formula, space group, system, theory, remark, result, experiment
LuNaAs₂O₇, C2, -, r²SCAN, -, m_h* (2° from c*) 4.5 m_0; hole effective mass m_h* at 2° from [100] 5.9 m_0; hole effective mass along the b axis 6.4 m_0, -
MgFeVP₄O₁₄, P1, at 300 K, r2SCAN+U, -, cubic anharmonicity of the forces at classical thermal amplitudes as a percentage of the harmonic term 13; Γ_4ph as a percentage of Γ_total for heat-carrying phonons 15; tunnelling contribution as a percentage of thermal conductivity 12, -
Y2Ru2In3, C2/m, -, r²SCAN, -, interband imaginary permittivity ε″ at 3 eV 13; interband imaginary permittivity ε″ at 5 eV 8.5, -
V₄CrFe₃O₁₆, C2, -, r2SCAN+U, -, hull distance 13 meV atom⁻¹; volumetric mass density 3.90 g cm⁻³, -
Ca2Si9B36C, Cm, at 300 K, r²SCAN, "metallic, and in good metals electrons carry most of the heat; the lattice part leaves out scattering by electrons, so may be too high", phonon thermal conductivity in the a direction inside one 100 nm grain 9.3 W/mK; κ_L ∥ b (within one 100 nm grain) 8.2 W/mK; lattice contribution to the thermal conductivity along c within one grain of size 100 nm 10 W/mK, -
monoclinic copper germanium sulphide, Cc, -, HSE, -, theoretical band gap 1.20 eV, "band gap 1.65 eV (powder, 295 K, quantum-efficiency edge)"
MgAg₂SiSe₃S, Cm, -, r²SCAN, -, "refractive index n for polarisation along θ = 84° from z, φ = 180° from x 2.383; index of refraction for b-polarized light 2.411; refractive index n for polarisation along θ = 6° from z, φ = 0° from x 2.540", -
RuZnP, Pnma, -, r²SCAN, -, "unscreened free-electron (Drude) plasma energy 3.92 eV; minimum principal-axis bare plasma energy ħω_p,min 2.78 eV; energy of the lowest plasmon mode 20.32 eV; solar absorptivity of the opaque material 51 %; T_lum (film thickness 10 nm) 23 %; hyperbolic bandwidth 0.00 eV", -
BiSbS₄, C2/m, -, HSE, -, theoretical band gap 1.64 eV, -
SrO2, C2/c, at 7.5 GPa, SCAN+rVV10, -, "theoretical direct gap E_g,dir 3.412 eV", -
VSnMnF₆, P-31c, "(10-10) facet, terminated by a half layer of Sn₂F₄, with MnV beneath", r2SCAN+U, -, on-site magnetic moment μ of the outermost Mn atoms 4.08 Bohr magnetons; on-site magnetic moment μ of the outermost V atoms 2.20 Bohr magnetons, -
In₂ScN₃, P-3m1, -0.75% biaxial strain in the (0001) plane, r²SCAN, -, perpendicular strain ε_⊥ along the (0001) normal 0.393 %, -
PdY₆Te₂, Pnma, -, r2SCAN+rVV10, -, 5p orbital population per Te atom (occupied states) 4.5; centre of gravity of the occupied Te 5p states with respect to the Fermi energy -4.23 eV, -
NaCuPuS3, Cmcm, -, r²SCAN, -, atomic volume 21.5 Å³ per atom, -
ZnO(10-10) with a Hf₂Pd overlayer, -, -, r2SCAN with HSE06 band edges, this method failed its lab check, electron barrier height -0.13 eV; hole barrier height 2.63 eV, -
CoSr₃ON₂, P4/mmm, -, r²SCAN, -, root-mean-square displacement of strontium along the c axis at 298 K 0.079 Å; u_rms of Sr perpendicular to c at 298 K 0.083 Å; root-mean-square displacement of cobalt along the c axis at 298 K 0.073 Å; u_rms of Co perpendicular to c at 298 K 0.090 Å; root-mean-square displacement of oxygen along the c axis at 298 K 0.085 Å; u_rms of O perpendicular to c at 298 K 0.104 Å, -